{"formula": "orthorhombic calcium palladium fluoride (Ca₂PdF₆)", "sg": "Cmce", "xc": "r2SCAN", "vibrational entropy (50 K) [J/(mol K)]": 11.7, "vibrational entropy (100 K) [J/(mol K)]": 52.2, "vibrational entropy (200 K) [J/(mol K)]": 143.1, "vibrational entropy (298 K) [J/(mol K)]": 215.1, "vibrational entropy (600 K) [J/(mol K)]": 360.0, "vibrational entropy (1000 K) [J/(mol K)]": 471.6}
{"formula": "monoclinic HfTi₂Ni₃PdAs₄", "sg": "Pm", "xc": "r2SCAN", "vibrational entropy (50 K) [J/(mol K)]": 25, "vibrational entropy (100 K) [J/(mol K)]": 101, "vibrational entropy (200 K) [J/(mol K)]": 241, "vibrational entropy (298 K) [J/(mol K)]": 340, "vibrational entropy (600 K) [J/(mol K)]": 524, "vibrational entropy (1000 K) [J/(mol K)]": 662}
{"formula": "Cu2SiS3", "sg": "Cmc21", "xc": "r2SCAN", "vibrational entropy (50 K) [J/(mol K)]": 16.8, "vibrational entropy (100 K) [J/(mol K)]": 52.2, "vibrational entropy (200 K) [J/(mol K)]": 117.6, "vibrational entropy (298 K) [J/(mol K)]": 166.2, "vibrational entropy (600 K) [J/(mol K)]": 263.4, "vibrational entropy (1000 K) [J/(mol K)]": 337.8}
{"formula": "zinc blende CoO", "experiment": "CoO (Fm-3m): standard entropy 53 J/(mol K) (298.15 K, evaluated compilation)", "xc": "r2SCAN+U", "vibrational entropy (50 K) [J/(mol K)]": 3.2, "vibrational entropy (100 K) [J/(mol K)]": 11.6, "vibrational entropy (200 K) [J/(mol K)]": 28.6, "vibrational entropy (298 K) [J/(mol K)]": 43.0, "vibrational entropy (600 K) [J/(mol K)]": 73.6, "vibrational entropy (1000 K) [J/(mol K)]": 98.2}
{"formula": "mcconnellite (CuCrO₂)", "xc": "r2SCAN+U", "vibrational entropy (50 K) [J/(mol K)]": 5.6, "vibrational entropy (100 K) [J/(mol K)]": 19.6, "vibrational entropy (200 K) [J/(mol K)]": 48.8, "vibrational entropy (298 K) [J/(mol K)]": 75.2, "vibrational entropy (600 K) [J/(mol K)]": 134.0, "vibrational entropy (1000 K) [J/(mol K)]": 182.4}
{"formula": "monoclinic MnAsSe₄", "sg": "C2/m", "xc": "r2SCAN+rVV10", "vibrational entropy (50 K) [J/(mol K)]": 24.0, "vibrational entropy (100 K) [J/(mol K)]": 74.4, "vibrational entropy (200 K) [J/(mol K)]": 157.2, "vibrational entropy (298 K) [J/(mol K)]": 212.4, "vibrational entropy (600 K) [J/(mol K)]": 313.8, "vibrational entropy (1000 K) [J/(mol K)]": 389.4}
{"formula": "monoclinic hafnium telluride (HfTe₃)", "sg": "P2₁/m", "xc": "r2SCAN+rVV10", "vibrational entropy (50 K) [J/(mol K)]": 28.4, "vibrational entropy (100 K) [J/(mol K)]": 74.8, "vibrational entropy (200 K) [J/(mol K)]": 136.4, "vibrational entropy (298 K) [J/(mol K)]": 174.8, "vibrational entropy (600 K) [J/(mol K)]": 243.6, "vibrational entropy (1000 K) [J/(mol K)]": 294.4}
{"formula": "RbK2Br3", "sg": "P-3m1", "xc": "r2SCAN+rVV10", "vibrational entropy (50 K) [J/(mol K)]": 59.4, "vibrational entropy (100 K) [J/(mol K)]": 137.4, "vibrational entropy (200 K) [J/(mol K)]": 232.8, "vibrational entropy (298 K) [J/(mol K)]": 291.0, "vibrational entropy (600 K) [J/(mol K)]": 394.8, "vibrational entropy (1000 K) [J/(mol K)]": 471.0}
{"formula": "monoclinic yttrium titanium oxide (Y₂Ti₄O₁₁)", "sg": "C2/c", "xc": "r2SCAN", "vibrational entropy (50 K) [J/(mol K)]": 14, "vibrational entropy (100 K) [J/(mol K)]": 65, "vibrational entropy (200 K) [J/(mol K)]": 189, "vibrational entropy (298 K) [J/(mol K)]": 301, "vibrational entropy (600 K) [J/(mol K)]": 551, "vibrational entropy (1000 K) [J/(mol K)]": 756}
{"formula": "cubic lanthanum indium gallium oxide (La₃In₂Ga₃O₁₂)", "sg": "Ia-3d", "xc": "r2SCAN", "vibrational entropy (50 K) [J/(mol K)]": 26, "vibrational entropy (100 K) [J/(mol K)]": 104, "vibrational entropy (200 K) [J/(mol K)]": 274, "vibrational entropy (298 K) [J/(mol K)]": 418, "vibrational entropy (600 K) [J/(mol K)]": 724, "vibrational entropy (1000 K) [J/(mol K)]": 970}
{"formula": "orthorhombic Ag₂MnSiSe₄", "sg": "Pmn2₁", "xc": "r2SCAN+rVV10", "vibrational entropy (50 K) [J/(mol K)]": 65.6, "vibrational entropy (100 K) [J/(mol K)]": 140.0, "vibrational entropy (200 K) [J/(mol K)]": 248.8, "vibrational entropy (298 K) [J/(mol K)]": 320.8, "vibrational entropy (600 K) [J/(mol K)]": 455.2, "vibrational entropy (1000 K) [J/(mol K)]": 556.0}
{"formula": "SrMgBiF", "sg": "P4/nmm", "xc": "r2SCAN+rVV10", "vibrational entropy (50 K) [J/(mol K)]": 20.8, "vibrational entropy (100 K) [J/(mol K)]": 55.2, "vibrational entropy (200 K) [J/(mol K)]": 109.6, "vibrational entropy (298 K) [J/(mol K)]": 146.0, "vibrational entropy (600 K) [J/(mol K)]": 213.6, "vibrational entropy (1000 K) [J/(mol K)]": 264.4}
{"formula": "monoclinic manganese rhodium sulfide (Mn₄RhS₈)", "sg": "C2/m", "xc": "r2SCAN", "vibrational entropy (50 K) [J/(mol K)]": 21, "vibrational entropy (100 K) [J/(mol K)]": 87, "vibrational entropy (200 K) [J/(mol K)]": 230, "vibrational entropy (298 K) [J/(mol K)]": 339, "vibrational entropy (600 K) [J/(mol K)]": 554, "vibrational entropy (1000 K) [J/(mol K)]": 716}
{"formula": "tetragonal V₃As₂O₉", "sg": "P4bm", "xc": "r2SCAN+U+rVV10", "vibrational entropy (50 K) [J/(mol K)]": 15, "vibrational entropy (100 K) [J/(mol K)]": 62, "vibrational entropy (200 K) [J/(mol K)]": 164, "vibrational entropy (298 K) [J/(mol K)]": 255, "vibrational entropy (600 K) [J/(mol K)]": 456, "vibrational entropy (1000 K) [J/(mol K)]": 624}
{"formula": "tetragonal Ba₂ZnGe₂OS₆", "sg": "P-42₁m", "xc": "r2SCAN", "vibrational entropy (50 K) [J/(mol K)]": 46, "vibrational entropy (100 K) [J/(mol K)]": 130, "vibrational entropy (200 K) [J/(mol K)]": 270, "vibrational entropy (298 K) [J/(mol K)]": 371, "vibrational entropy (600 K) [J/(mol K)]": 568, "vibrational entropy (1000 K) [J/(mol K)]": 716}
{"formula": "Zr2Pd2GaBi", "sg": "I-42d", "xc": "r2SCAN", "vibrational entropy (50 K) [J/(mol K)]": 21.6, "vibrational entropy (100 K) [J/(mol K)]": 74.4, "vibrational entropy (200 K) [J/(mol K)]": 159.0, "vibrational entropy (298 K) [J/(mol K)]": 214.2, "vibrational entropy (600 K) [J/(mol K)]": 316.8, "vibrational entropy (1000 K) [J/(mol K)]": 392.4}
{"formula": "orthorhombic strontium magnesium bismuth antimonide (Sr₂MgBiSb)", "sg": "Cmc2₁", "xc": "r2SCAN+rVV10", "vibrational entropy (50 K) [J/(mol K)]": 38.0, "vibrational entropy (100 K) [J/(mol K)]": 94.0, "vibrational entropy (200 K) [J/(mol K)]": 169.0, "vibrational entropy (298 K) [J/(mol K)]": 216.0, "vibrational entropy (600 K) [J/(mol K)]": 302.0, "vibrational entropy (1000 K) [J/(mol K)]": 365.5}
{"formula": "monoclinic CeNbO₄", "xc": "r2SCAN+U", "vibrational entropy (50 K) [J/(mol K)]": 9.6, "vibrational entropy (100 K) [J/(mol K)]": 34.8, "vibrational entropy (200 K) [J/(mol K)]": 86.4, "vibrational entropy (298 K) [J/(mol K)]": 129.0, "vibrational entropy (600 K) [J/(mol K)]": 219.6, "vibrational entropy (1000 K) [J/(mol K)]": 292.8}
{"formula": "tetragonal strontium lanthanum cobalt oxide (SrLaCoO₄)", "sg": "I4mm", "xc": "r2SCAN+U", "vibrational entropy (50 K) [J/(mol K)]": 7.7, "vibrational entropy (100 K) [J/(mol K)]": 34.3, "vibrational entropy (200 K) [J/(mol K)]": 96.6, "vibrational entropy (298 K) [J/(mol K)]": 148.4, "vibrational entropy (600 K) [J/(mol K)]": 256.9, "vibrational entropy (1000 K) [J/(mol K)]": 343.0}
{"formula": "triclinic Cd(CH₄N₂S)₂(SCN)₂", "sg": "P-1", "xc": "r2SCAN+rVV10", "vibrational entropy (50 K) [J/(mol K)]": 55, "vibrational entropy (100 K) [J/(mol K)]": 143, "vibrational entropy (200 K) [J/(mol K)]": 281, "vibrational entropy (298 K) [J/(mol K)]": 391, "vibrational entropy (600 K) [J/(mol K)]": 642, "vibrational entropy (1000 K) [J/(mol K)]": 867}
{"formula": "rhombohedral zinc nickel oxide (ZnNiO₂)", "sg": "R-3m", "xc": "r2SCAN+U", "vibrational entropy (50 K) [J/(mol K)]": 3.2, "vibrational entropy (100 K) [J/(mol K)]": 17.2, "vibrational entropy (200 K) [J/(mol K)]": 53.2, "vibrational entropy (298 K) [J/(mol K)]": 83.6, "vibrational entropy (600 K) [J/(mol K)]": 146.8, "vibrational entropy (1000 K) [J/(mol K)]": 196.4}
{"formula": "La13Gd3O24", "sg": "C2", "xc": "r2SCAN", "vibrational entropy (50 K) [J/(mol K)]": 80, "vibrational entropy (100 K) [J/(mol K)]": 276, "vibrational entropy (200 K) [J/(mol K)]": 684, "vibrational entropy (298 K) [J/(mol K)]": 1008, "vibrational entropy (600 K) [J/(mol K)]": 1648, "vibrational entropy (1000 K) [J/(mol K)]": 2144}
{"formula": "LaPd2Al3", "sg": "P6/mmm", "xc": "r2SCAN", "vibrational entropy (50 K) [J/(mol K)]": 20.4, "vibrational entropy (100 K) [J/(mol K)]": 67.2, "vibrational entropy (200 K) [J/(mol K)]": 145.2, "vibrational entropy (298 K) [J/(mol K)]": 199.2, "vibrational entropy (600 K) [J/(mol K)]": 300.0, "vibrational entropy (1000 K) [J/(mol K)]": 375.6}
{"formula": "AgAsS", "sg": "Pnma", "xc": "r2SCAN", "vibrational entropy (50 K) [J/(mol K)]": 23.7, "vibrational entropy (100 K) [J/(mol K)]": 50.7, "vibrational entropy (200 K) [J/(mol K)]": 90.9, "vibrational entropy (298 K) [J/(mol K)]": 117.9, "vibrational entropy (600 K) [J/(mol K)]": 168.3, "vibrational entropy (1000 K) [J/(mol K)]": 206.1}